| Compound | Space group | Case | experiment | Functional | ΔHf [eV/atom] |
|---|---|---|---|---|---|
| AlAg | P-3m1, #164 | - | - | SevenNet-l3i5 (machine-learned potential) | 0.0 |
| GaB2P3O12 | I-4, #82 | - | - | r²SCAN | -2.4 |
| CsFeTiO4 | F-43m | - | - | r2SCAN+U+rVV10 | -2.4 |
| InPd6Po2 | I4mm, #107 | - | - | r²SCAN | -0.4 |
| BeLiBr3 | C2/c, #15 | - | - | r2SCAN+rVV10 | -1.4 |
| orthorhombic PdS2 | Pbca, #61 | - | formation enthalpy -81.2 kJ/mol (298 K) | r²SCAN | -0.3 |
| MnPbCs4Te4 | I-4, #82 | - | - | GGA-PBE | -0.7 |
| SnCu3Cs2F12 | R-3m, #166 | - | - | r²SCAN | -2.4 |
| alpha-Pb3V2O8 | C2 | - | Pb3V2O8 (P21/c): formation enthalpy -2374 kJ/mol, or -1.893 eV/atom (298 K) | r²SCAN | -2.1 |
| ZrSnSr2O6 | Fm-3m, #225 | - | - | r²SCAN | -3.0 |
| EuZr2NbN4 | R-3m | - | - | r²SCAN | -1.6 |
| antifluorite Rb2Se | Fm-3m | - | - | r2SCAN+rVV10 | -1.3 |
| CuNb | P63/mmc, #194 | - | - | PW91 | 0.6 |
| TlRuAc2 | P4/mmm, #123 | - | - | r2SCAN+rVV10 | -0.2 |
| BiAuLi | F-43m, #216 | - | - | r²SCAN | -0.4 |
| Cs2Mo2O7 | Cmce | - | Cs2Mo2O7 (phase not stated): formation enthalpy -550.3 kcal/mol (298.15 K, solution calorimetry) | r²SCAN | -2.2 |
| LaSb | P4/mmm, #123 | - | LaSb (Fm-3m): formation enthalpy -261.1 kJ/mol (300 K, direct-reaction isoperibol calorimetry) | GGA-PBE | -1.0 |
| Nb3SnSe3 | P63/m, #176 | - | - | r²SCAN | -0.5 |
| K3MgF5 | P4/mmm | - | - | r²SCAN | -3.3 |
| Ni2NaS3 | R-3m, #166 | - | - | r2SCAN+rVV10 | -0.7 |
| Al2SeS2 | Cc, #9 | - | - | r2SCAN+rVV10 | -1.2 |
| Y3Ni | Cmcm | no spin | - | r²SCAN | -0.2 |
| WRu2B5 | P3m1 | - | - | r²SCAN | -0.3 |
| Cs3MnBr5 | I4/mcm | - | - | r2SCAN+U | -1.8 |